crystal & space group & system & experiment & method & remark & bulk modulus [GPa] \\
\hline
A-site-ordered perovskite YMn3Al4O12 & - & - & - & r2SCAN+U & - & 229 \\
W$_{3}$Ni$_{4}$Pt$_{2}$ & P2$_{1}$/m & - & - & r2SCAN & - & 289 \\
Ca$_{3}$Au$_{4}$Sn$_{2}$ & C2/m & - & - & r2SCAN & - & 64 \\
SrAlGeF & P4/nmm & - & - & r2SCAN & - & 58 \\
MgTaCo$_{2}$ & Fm$\bar{3}$m & on the lattice of MgZrCo2 & - & r2SCAN & - & 129 \\
Sr3NiO4 & Pm-3m & - & - & PBEsol & not the ground state & 102 \\
PdAu$_{17}$Al$_{36}$ & P4/mmm & - & - & r2SCAN & - & 118 \\
CuZn$_{2}$V$_{2}$O$_{8}$ & P$\bar{1}$ & - & - & r2SCAN+U+rVV10 & - & 86 \\
Mg$_{5}$O$_{2}$Te$_{3}$ & I$\bar{4}$m2 & - & - & PBEsol & - & 57 \\
Sc3Ni4Ge4 & Immm & - & - & r2SCAN & - & 140 \\
Mn$_{2}$InSbO$_{6}$ & P1 & - & - & r2SCAN+U & - & 142 \\
LaNi$_{2}$Si & P6$_{3}$/mmc & - & - & r2SCAN & - & 112 \\
MnZnSb & P2$_{1}$/m & - & - & r2SCAN & - & 58 \\
LaGaSe$_{2}$ & Cm & - & - & r2SCAN+rVV10 & - & 62 \\
rock salt chromium(III) nitride & - & - & bulk modulus 257 GPa (powder, 300 K, synchrotron X-ray diffraction in a large-volume press) & r2SCAN & - & 268 \\
Zr$_{4}$GaGeC$_{2}$ & P$\bar{6}$m2 & - & - & r2SCAN & - & 144 \\